| formula | symmetry | system | functional | average volume per atom [Å³ per atom] | expt. |
|---|---|---|---|---|---|
| LiCa3Si2N5 | C2/c | - | r²SCAN | 12 | - |
| monoclinic F$_{4}$H$_{2}$K$_{3}$Sc | #12 | - | r²SCAN+rVV10 | 17 | - |
| orthorhombic CoNiPdV | #47 | - | MACE-MPA-0 (machine-learned potential) | 12 | - |
| rhombohedral ordered W$_{0.875}$Mo$_{0.125}$ | #166 | - | PBEsol | 16 | - |
| orthorhombic As$_{2}$CaRh$_{5}$ | #71 | - | r²SCAN | 16 | - |
| rhombohedral ordered Ga$_{0.25}$Al$_{0.75}$As | #160 | -3% biaxial strain in the (0001) plane | GFN1-xTB (tight binding) | 21 | - |
| tetragonal AlLa$_{2}$Ni$_{4}$Sn$_{3}$ | #115 | - | r²SCAN | 20 | - |
| VRh2Ir | P4/mmm | - | PET-OMAD-S (machine-learned potential) | 13 | - |
| cubic Ag$_{3}$P$_{6}$Si$_{3}$Sn$_{2}$ | #217 | - | r²SCAN | 20 | volume 19.60 Å³/atom (diffraction) |
| orthorhombic Ag$_{2}$GeSTe$_{2}$ | #36 | +0.8% uniaxial strain along [100] | PET-OMAD-S+D3(BJ) (machine-learned potential) | 26 | - |
| rhombohedral Al$_{2}$As$_{7}$In$_{5}$ | #160 | - | PET-OMat-S (machine-learned potential) | 28 | - |
| tetragonal As$_{2}$LaPd$_{2}$ | #139 | - | r²SCAN | 20 | - |